Calculated properties

| crystal | space group | case | experiment | method | coefficient of linear expansion at 300 K averaged over the three principal axes [ppm/K] | heat-capacity-weighted average of the mode Grüneisen parameters at 300 K | constant-pressure heat capacity at 300 K [J/(mol K)] | entropy at 298.15 K [J/(mol K)] |
|---|---|---|---|---|---|---|---|---|
| bcc Nb | - | - | linear thermal expansion coefficient = 7.1 10⁻⁶/K (bcc, 298 K), Grüneisen parameter = 1.6 (298 K), heat capacity = 24.6 J/(mol K) (298.15 K, evaluated compilation), standard entropy = 36.5 J/(mol K) (298 K) | PBEsol | 7.399 | 1.725 | 25.09 | 35.60 |
| rock-salt ScN | Fm-3m | at 1.5 GPa | ScN (Fm-3m) at ambient pressure: heat capacity = 37.1 J/(mol K) (298.15 K), standard entropy = 29.7 J/(mol K) (298.15 K); ScN (face-centred cubic, Fm-3m) at ambient pressure: linear thermal expansion coefficient = 8.4 10⁻⁶/K (293 to 1343 K) | PET-OMAD-S (machine-learned potential) | 7.971 | 1.691 | 37.64 | 29.20 |
| rock-salt RbBr | - | - | linear thermal expansion coefficient = 37.6 10⁻⁶/K (300 K), Grüneisen parameter = 1.37 (298.15 K, thermodynamic), heat capacity = 52.84 J/(mol K) (298 K), standard entropy = 25.9 cal/(mol K) (298 K) | PET-OMAD-S (machine-learned potential) | 43.31 | 1.663 | 52.62 | 108.78 |
| rock-salt CaS | Fm-3m | - | linear thermal expansion coefficient = 14.7 10⁻⁶/K (273 to 1123 K), heat capacity = 47 J/(mol K) (298 K), standard entropy = 56.5 J/(mol K) (B1, 298 K) | PBE | 14.30 | 1.496 | 47.12 | 57.28 |
| Na2MgZnAs2 | P-4m2 | - | - | PBEsol | 22.35 | 1.406 | 145.98 | 212.04 |
| ordered Mg₀.₅Zn₀.₅O | P4/mmm, no. 123 | - | - | PBEsol | 12.05 | 1.797 | 41.14 | 37.54 |
| B1 BaO | - | - | linear thermal expansion coefficient = 12.8 10⁻⁶/K, Grüneisen parameter = 1.555 (rock salt, 280 K), heat capacity = 47.78 J/(mol K), standard entropy = 70.42 J/(mol K) (298 K) | PBEsol | 15.11 | 1.874 | 48.32 | 73.70 |
| ordered Sr₀.₂₅Ca₀.₇₅Te | Pm3̄m, no. 221 | - | - | PET-OMAD-S (machine-learned potential) | 20.74 | 1.760 | 50.04 | 83.94 |
| rock-salt SrO | - | - | linear thermal expansion coefficient = 13.9 10⁻⁶/K (293 to 1473 K), Grüneisen parameter = 1.74, heat capacity = 45.03 J/(mol K) (298 K), standard entropy = 54.4 J/(mol K) (298.15 K, evaluated compilation) | PBEsol | 12.82 | 1.640 | 45.76 | 54.84 |
| AlB2-type ScB₂ | P6/mmm, no. 191 | - | linear thermal expansion coefficient = 7.1 10⁻⁶/K (293 to 873 K, average over directions) | PBEsol | 5.651 | 1.241 | 48.78 | 33.09 |
| ordered Si₀.₂₅Ge₀.₇₅O₂ | Immm, no. 71 | - | - | PET-OMAD-S (machine-learned potential) | 5.625 | 1.261 | 50.34 | 38.37 |
| SrCaZnN₂ | Cmcm, no. 63 | - | - | PBEsol | 11.99 | 1.339 | 108.05 | 131.65 |